Computed values

Calculations on NaCdPO4 (Pnma) (at T = 600 K) with r2SCAN yield a frequency at which the normalised accumulated lattice thermal conductivity for 100 nm crystallites reaches 50% of 61 cm^-1 and a frequency at which the normalised accumulated lattice thermal conductivity for 100 nm crystallites reaches 90% of 237 cm^-1.

Calculations on ScInS3 (I4_1/amd) with HSE06+D3 yield an enthalpy of formation of -1.4 eV atom⁻¹.

With r2SCAN+U, we obtain for LaVO3 (P2_1/c) a mean linear CTE at room temperature of 9.3 ppm/K, a Grüneisen parameter γ at room temperature of 1.75, an isochoric temperature derivative of pressure at room temperature of 4.8 MPa/K, a ΔV_ZP/V_static of 0.69 % of volume, an average atomic volume at room temperature of 12.29 Å³/atom and a ρ(300 K) of 6.43 g/cc. Experiment gives it a volume of 12.05 Å³/atom (diffraction).

Calculations on a-SnZnSiOx (Sn:Zn:Si = 66:29:5) with r2SCAN+rVV10 (remark: a learned potential made the glass) yield a mass per unit volume of 6.138 g/cc, a modulus of elasticity of 111.262 GPa, an average number of nearest neighbors per cation of 5.323, an average bond length d_avg of 2.037 Å and a ΔE_f of -1.775 eV atom⁻¹.